First-principles data

At the r²SCAN+rVV10 level, Li4CuCl3 (space group Pm-3m) shows an average volume per atom of 16.9 A^3/atom.
According to DFT (r2SCAN), hexagonal RhKO₂ (space group P6₃/mmc, No. 194) has an average volume per atom of 12.6 A^3/atom.
According to DFT (LDA), hexagonal WC (space group P-6m2) has an average volume per atom of 10.1 A^3/atom. As measured, WC (P-6m2) has a volume of 10.38 Å³/atom (diffraction).
According to DFT (r2SCAN), orthorhombic Ga₅Ru₆Pa₃ (space group Immm, No. 71) has an average volume per atom of 17.2 A^3/atom.